DFT results

When cubic lithium hexafluorotantalate (Fm3̄m) is calculated with hybrid DFT (HSE06), the lattice constant a is 7.868 Å, the density is 4.117 g/cm³ and the mean distance to the nearest neighbour is 1.920 Å. We ran hybrid DFT (HSE06) on Pb4SSe2Te (R3m) and found that its lattice constant a is 4.386 Å, its lattice constant c is 43.01 Å, its density is 7.971 g/cm³, its mean distance to the nearest neighbour is 3.074 Å, its shortest distance from S to its first shell of neighbours is 3.015 Å and its longest distance from S to its first shell of neighbours is 3.016 Å. When BaTiO3 (P21/m) is calculated with hybrid DFT (HSE06), the lattice constant a is 5.682 Å, the lattice constant b is 5.341 Å, the lattice constant c is 6.704 Å, the density is 4.024 g/cm³, the mean distance to the nearest neighbour is 1.983 Å and the β of the conventional cell is 108.9 °. Measurements on BaTiO3 (P4mm) find a density of 6.04 g/cm³. We ran HSE06+D3 on Ga5Al3Se7S (P3m1) (at 1 GPa) and found that its lattice constant a is 3.708 Å, its lattice constant c is 31.96 Å, its density is 4.428 g/cm³, its mean distance to the nearest neighbour is 2.426 Å, its shortest distance from Se to its first shell of neighbours is 2.425 Å and its longest distance from Se to its first shell of neighbours is 2.444 Å. We ran DFT (r2SCAN) on trigonal Fe₂MgO₉Sr₃ (P3̄m1) (-1.5% biaxial strain in the (0001) plane) and found that its lattice constant a is 5.336 Å, its lattice constant c is 6.724 Å, its density is 5.438 g/cm³, its mean distance to the nearest neighbour is 2.004 Å, its shortest distance from Fe to its first shell of neighbours is 1.784 Å and its longest distance from Fe to its first shell of neighbours is 1.925 Å. When t-zirconia (+1% uniaxial strain along [001]) is calculated with DFT (r2SCAN), the lattice constant a is 3.598 Å, the lattice constant c is 5.280 Å, the density is 5.988 g/cm³, the mean distance to the nearest neighbour is 2.070 Å, the shortest distance from O to its first shell of neighbours is 2.070 Å and the longest distance from O to its first shell of neighbours is 2.070 Å. As measured, unstrained ZrO2 (tetragonal, P42/nmc) has a = 5.11 Å (face-centred fluorite-type cell) and a density of 6.1 g/cm³ (theoretical density). We ran DFT (r2SCAN) on LaCu2Zn2 (I4/mmm) (+3% biaxial strain in the (110) plane) and found that its lattice constant a is 4.085 Å, its lattice constant c is 10.99 Å, its density is 7.204 g/cm³, its mean distance to the nearest neighbour is 2.629 Å, its shortest distance from Zn to its first shell of neighbours is 2.524 Å and its longest distance from Zn to its first shell of neighbours is 2.524 Å. We ran DFT (r2SCAN) on tetragonal CuPt₅ (P4/mmm) and found that its lattice constant a is 2.768 Å, its lattice constant c is 11.50 Å, its density is 19.58 g/cm³, its mean distance to the nearest neighbour is 2.703 Å and its shortest distance between two atoms is 2.638 Å. When Ta8Sn (I4/mmm) is calculated with DFT (r2SCAN), the lattice constant a is 9.851 Å, the lattice constant c is 3.419 Å, the density is 15.68 g/cm³ and the mean distance to the nearest neighbour is 2.842 Å. When Y2C electride (R-3m) is calculated with hybrid DFT (HSE06), the lattice constant a is 3.613 Å and the lattice constant c is 18.340 Å. In the lab, it shows a = 3.625, c = 17.964 Å (diffraction). We ran DFT (r2SCAN) on CsRbCu2F6 (I422) (at 2 GPa) (remark: doubtful) and found that its lattice constant a is 6.085 Å, its lattice constant c is 7.852 Å, its mean distance to the nearest neighbour is 2.095 Å, its shortest distance from Cu to its first shell of neighbours is 1.862 Å and its longest distance from Cu to its first shell of neighbours is 1.963 Å. We ran hybrid DFT (HSE06) on tetragonal Br₃CsLi₂ (P4̄m2) and found that its lattice constant a is 4.265 Å, its lattice constant c is 10.01 Å, its density is 3.524 g/cm³, its mean distance to the nearest neighbour is 2.752 Å and its mean distance from Br to its 2 nearest neighbours is 2.576 Å. We ran hybrid DFT (HSE06) on NbNi3 (Pmmn) and found that its lattice constant a is 4.221 Å, its lattice constant b is 5.028 Å and its lattice constant c is 4.500 Å. As measured, it has a = 4.25, b = 5.11, c = 4.54 Å (diffraction, on the paper's own axes). We ran hybrid DFT (HSE06) on LuBiO4 (P21/c) (+1% uniaxial strain along [001]) and found that its lattice constant a is 7.703 Å, its lattice constant b is 5.376 Å, its lattice constant c is 7.742 Å, its density is 9.362 g/cm³, its mean distance to the nearest neighbour is 2.084 Å and its shortest distance from Bi to its first shell of neighbours is 2.034 Å. When orthorhombic ordered Si₀.₅Ge₀.₃₇₅Sn₀.₁₂₅ (Cmm2) is calculated with DFT (r2SCAN), the lattice constant a is 7.987 Å, the lattice constant b is 8.017 Å, the lattice constant c is 5.667 Å, the density is 4.109 g/cm³ and the mean distance to the nearest neighbour is 2.421 Å. We ran DFT (r2SCAN) on a Ge atom occupying a Si lattice site (GeSi) (site 2 of 3) in monoclinic O₇Si₃Zn (Cc) (1 in 12) and found that its lattice constant a is 6.972 Å, its lattice constant b is 7.881 Å, its lattice constant c is 9.218 Å, its mean distance from the doped site to its 4 nearest neighbours is 1.737 Å and its change in volume per atom is 1.116 %. When Li3As (Fm-3m) is calculated with DFT-PBEsol, the lattice constant a is 6.079 Å, the density is 2.831 g/cm³, the mean distance to the nearest neighbour is 2.632 Å and the mean distance from As to its 8 nearest neighbours is 2.632 Å. As measured, it has a = 6.214 Å (powder X-ray diffraction). As measured, Li3As (hexagonal, P63/mmc) has a density of 2.42 g/cm³ (calculated from crystal structure). We ran DFT (r2SCAN) on a Ga atom occupying an Al lattice site (GaAl) in hexagonal Al₃Cu₂RhZr₃ (P6̄2m) (16.7% Ga) and found that its lattice constant a is 6.566 Å, its lattice constant c is 4.036 Å, its mean distance from the doped site to its 12 nearest neighbours is 2.860 Å and its change in volume per atom is -0.286 %. When tetragonal lead iron tantalate (P4/mmm) is calculated with DFT (r2SCAN) (remark: not the ground state), the lattice constant a is 3.984 Å, the lattice constant c is 8.103 Å, the density is 9.646 g/cm³, the mean distance to the nearest neighbour is 2.121 Å, the shortest distance from Fe to its first shell of neighbours is 1.992 Å and the longest distance from Fe to its first shell of neighbours is 2.073 Å. When a Pb atom occupying a Si lattice site (PbSi) in L21 Fe₂SiZr (1 in 8) is calculated with DFT (r2SCAN), the lattice constant a is 5.943 Å, the mean distance from the doped site to its 8 nearest neighbours is 2.662 Å and the change in volume per atom is 2.684 %. We ran DFT (r2SCAN) on tetragonal As₂Mn₂Sr (I4/mmm) (at 0.5 GPa) and found that its lattice constant a is 4.073 Å, its lattice constant c is 13.03 Å, its density is 5.338 g/cm³, its mean distance to the nearest neighbour is 2.700 Å and its mean distance from the As site to its 4 nearest neighbours is 2.532 Å. When monoclinic Cl₂GeH₂ (C2/m) is calculated with r²SCAN+rVV10, the lattice constant a is 6.679 Å, the lattice constant b is 3.860 Å, the density is 2.278 g/cm³, the mean distance to the nearest neighbour is 1.903 Å and the β of the conventional cell is 104.8 °. When tetragonal As₄BeCdSi₂ (I4̄) is calculated with DFT (r2SCAN), the lattice constant a is 5.599 Å, the lattice constant c is 10.93 Å, the density is 4.626 g/cm³ and the mean distance to the nearest neighbour is 2.360 Å. We ran DFT (r2SCAN) on Cu2ZnGeTe4 (I-42m) and found that its lattice constant a is 6.027 Å, its lattice constant c is 11.98 Å, its density is 5.918 g/cm³, its mean distance to the nearest neighbour is 2.580 Å and its mean distance from Te to its 4 nearest neighbours is 2.606 Å. As measured, it has a = 5.99 Å (powder) and a density of 6.067 g/cm³ (stannite, 300 K, X-ray).